Calculated properties

Formula & Space group & Method & Bulk modulus [GPa] & measured \\
\hline
tetragonal LiBeAs & P4/nmm & r²SCAN & 57 & - \\
La3Ni2O7 & Cmcm & r²SCAN+U & 156 & bulk modulus = 143.6 GPa (bilayer Ruddlesden-Popper (2222), single crystal, high-pressure single-crystal XRD) \\
tetragonal Ti$_4$RhIr$_3$ & I4/mmm & r²SCAN & 235 & - \\
hexagonal Ba$_3$MnN$_3$ & P6$_3$/m & r²SCAN & 40 & - \\